When Ge3Te2Se (P-3m1) is calculated with HSE, the calculated band gap is 0.50 eV.

We ran HSE on CsPbYO3 (P21/m, No. 11) and found that its calculated band gap is 3.73 eV.

We ran HSE on Li2HgSnSe4 (Pmn21) and found that its calculated band gap is 1.90 eV. Measurements on it find a band gap of 1.93 eV (single crystal).

We ran BEEF-vdW on zircon-type LuPO4 (I41/amd, No. 141) and found that its calculated band gap is 6.00 eV. Experiment gives it an optical gap of 8.6 eV (host exciton creation energy).

We ran GGA-PBEsol on TiZn (Pmma, No. 51) (lattice parameters set to TiAl values) and found that its calculated band gap is 0.00 eV.

When Al3PAsSb (C222, No. 21) is calculated with r²SCAN, the calculated band gap is 1.24 eV.

When LiCu2Ge (Fm-3m, No. 225) is calculated with r²SCAN, the calculated band gap is 0.00 eV.

When SrCaBi6 (Cmmm) (P4/mmm order) is calculated with GGA-PBEsol, the calculated band gap is 0.00 eV.

When Cs4CaHg3F12 (Im-3m, No. 229) is calculated with HSE, the calculated band gap is 3.21 eV.

We ran r²SCAN on La3ZnIn3 (C2/m, No. 12) and found that its calculated band gap is 0.00 eV.

We ran HSE on YPuBr5 (P21/m, No. 11) and found that its calculated band gap is 0.54 eV.

We ran HSE on Ba2AcLaO4I2 (Cm, No. 8) and found that its calculated band gap is 4.61 eV.

When MgFeCrO4 (P4122, No. 91) is calculated with HSE, the calculated band gap is 3.11 eV.

When Cd4SeS3 (Amm2, No. 38) is calculated with HSE, the calculated band gap is 2.02 eV.

When NaNpP2O7 (C2) is calculated with HSE, the calculated band gap is 3.24 eV.

We ran HSE on YRuIrGe2 (I-4m2) and found that its calculated band gap is 0.00 eV.

When GeSiO4 (I41md, No. 109) (+2% strain along the [110] axis, no transverse cell relaxation) is calculated with r²SCAN, the calculated band gap is 3.80 eV.

We ran r²SCANh on BaVTeO6 (P-31c, No. 163) and found that its calculated band gap is 2.36 eV.

When TaRh2Ga (I4/mmm, No. 139) (lattice parameters set to HfRh2Ga values) is calculated with HSE, the calculated band gap is 0.00 eV.

We ran r²SCAN on Mg2Au2Zn (P4/mbm, No. 127) and found that its calculated band gap is 0.00 eV.

We ran HSE on ZrF4 (Fdd2, No. 43) and found that its calculated band gap is 8.43 eV.

When MgTi2O4 (Fd-3m) (no spin) is calculated with r²SCAN, the calculated band gap is 0.00 eV.

When RbCuGaF6 (C2, No. 5) is calculated with HSE, the calculated band gap is 4.72 eV.

When InSb (Cmcm) (+2% biaxial strain in the (100) plane, other dimensions held) is calculated with DFT-LDA, the calculated band gap is 0.00 eV. Experimentally, unstrained InSb (sphalerite, F-43m) has a band gap of 0.17 eV (300 K, direct).

We ran HSEsol on SrNi2Zn2 (Fmmm, No. 69) and found that its calculated band gap is 0.00 eV.

We ran r²SCAN on TaPt9Zn2 (P4/mmm, No. 123) and found that its calculated band gap is 0.00 eV.

When SrFeP2O7 (P21/c) is calculated with HSE, the calculated band gap is 4.23 eV.

When Li3Tl3CdCl8 (R-3m, No. 166) is calculated with HSE, the calculated band gap is 2.93 eV.

We ran r²SCAN on BaGeRuO5 (C2/c) and found that its calculated band gap is 0.58 eV.

When AlBO3 (Pbca, No. 61) (non-spin-polarized) is calculated with r²SCAN, the calculated band gap is 7.30 eV.

We ran HSE on Sr2NiPoO6 (C2/m, No. 12) and found that its calculated band gap is 1.37 eV.

When TiPb2S3Se3 (P3m1, No. 156) (lattice parameters set to TiSn2S3Se3 values) is calculated with r²SCAN+SOC, the calculated band gap is 0.00 eV.